First-principles data

Calculations on Li3MgB4 (#187) with DFT (r2SCAN) yield a mass density of 1.51 g cm⁻³, a formation energy with respect to competing phases of 68 meV per atom, a cohesive energy of 4.04 eV per atom and a density of states at the Fermi level of 0.26 per eV per atom.

With DFT (r2SCAN), we obtain for Th3P2 (#141) an E_f of -1.21 eV per atom.

Calculations on interstitial B in β-V2O5 with the study of a defect in HSE06 (on r²SCAN+rVV10's structures) yield a HSE06 depth of the defect's deepest level from the nearer band edge of 0.93 eV.

Calculations on TaTiCo6Al4 (#25) with DFT-PBE yield a cell volume per atom of 12.5 Å³/atom.

With r²SCAN+rVV10, we obtain for Ti6Fe2Zn (I4/mmm) a mass density of 5.87 g cm⁻³, a formation energy with respect to competing phases of 39 meV per atom, a cohesive energy of 4.69 eV per atom and a density of states at the Fermi level of 0.76 per eV per atom.

Calculations on KNa2CuO2 (#107) with DFT-PBEsol yield a minimum optical phonon frequency ω_min at the Γ point (imaginary modes negative) of 92.73 cm⁻¹.

With DFT (r2SCAN), we obtain for Mn3AgAu (#129) an E_f of -0.20 eV per atom.

Calculations on PdAgSnSb (P3m1) with DFT-PBEsol (remark: without LO-TO splitting) yield a highest Γ-point phonon frequency of 194 cm⁻¹.

Calculations on Ca3La2Sb3As (#193) with DFT (r2SCAN) yield an E_f of -1.31 eV per atom.

Calculations on LiCuBr2 (#122) with DFT (r2SCAN) yield a mean refractive index change per unit pressure of 14.74 10⁻³ per GPa, a maximum stress-optic constant C of 35.5 per TPa and a maximum acousto-optic figure of merit M2 for longitudinal waves of 13.26 10⁻¹⁵ s³/kg.

With r²SCAN+rVV10, we obtain for Ga2ZrS4 (P3m1) a mass density of 3.81 g cm⁻³, a formation energy with respect to competing phases of 7 meV per atom and a cohesive energy of 4.68 eV per atom.

With DFT (r2SCAN), we obtain for Sr2Pd2SiP (#187) an E_f of -0.91 eV per atom.

Calculations on TlHg3O2F3 (#7) with r²SCAN+rVV10 yield a mass density of 10.19 g cm⁻³ and a cohesive energy of 2.60 eV per atom.

Calculations on Na3BO3 (#14) with DFT (r2SCAN) (remark: without LO-TO splitting) yield a highest Γ-point phonon frequency of 1282 cm⁻¹.

With DFT (r2SCAN), we obtain for Tl3Fe4F13 (#139) (remark: the magnetic order is undecided) a maximum on-site magnetic moment of 3.68 μB, a Js of 0.00 T and an abs((N_↑ − N_↓)/(N_↑ + N_↓)) at EF of 1 %.

With DFT (r2SCAN), we obtain for K2Mn2ReO6 (#12) a maximum on-site magnetic moment of 3.24 μB, a Js of 0.00 T and an energy of the lowest non-ferromagnetic order relative to the ferromagnetic state of -74 meV per magnetic atom.

Calculations on YPt2In (#194) with DFT (r2SCAN) yield a mass density of 12.21 g cm⁻³, a formation energy with respect to competing phases of -26 meV per atom, a cohesive energy of 5.54 eV per atom and a density of states at the Fermi level of 0.56 per eV per atom.

Calculations on Te (#142) with DFT-PBE yield a cell volume per atom of 33.9 Å³/atom. When Te (P3221) is measured, the volume is 33.77 Å³/atom (diffraction).

With DFT (r2SCAN), we obtain for CaLaO(BO3) (P-6m2) a mass density of 4.13 g cm⁻³ and a cohesive energy of 6.49 eV per atom.

Calculations on Sr2Au (I4/mmm) with DFT (r2SCAN) yield a phonon-limited resistivity at 300 K along the most conductive direction (r2SCAN) of 16.03 μΩ cm, a resistivity anisotropy ρ_max/ρ_min (r2SCAN) of 1.09, a phonon contribution to the resistivity at 77 K (Ziman formula, r2SCAN meta-GGA) of 3.89 μΩ cm, a phonon-limited temperature coefficient of resistivity α (r2SCAN, 300 K) of 0.34 % per K, a Drude momentum relaxation time at T = 300 K calculated with r²SCAN of 14.8 fs and an unscreened plasma frequency ωp from the r²SCAN functional of 4.41 eV.

Calculations on SiP2 (#26) with a learned potential, quasi-harmonic to first order, on a structure that the potential relaxed and DFT didn't yield a MLIP-predicted CLTE at T = 300 K, averaged over the three axes of 5.7 ×10⁻⁶ K⁻¹, a mean αL (ML potential, 300–1000 K) of 6.4 ×10⁻⁶ K⁻¹, a thermodynamic Grüneisen parameter at 300 K computed with a machine-learned interatomic potential of 0.27, a constant-volume temperature derivative of pressure at 300 K from a machine-learned force field of 0.43 MPa/K, an αa(300 K) from a machine-learned interatomic potential of 3.6 ×10⁻⁶ K⁻¹ and a MLIP-predicted axial thermal expansion coefficient αb at 300 K of 9.0 ×10⁻⁶ K⁻¹.

With hybrid DFT (HSE06), we obtain for Na2Li2CaP2 (#166) a calculated smallest direct band-gap energy Eg,dir of 2.12 eV.

Calculations on ScP3 (#204) with DFT (r2SCAN) yield a cell volume per atom of 21.6 Å³/atom.

With DFT (r2SCAN), we obtain for MoSiAs2 (#122) an E_f of 0.30 eV per atom.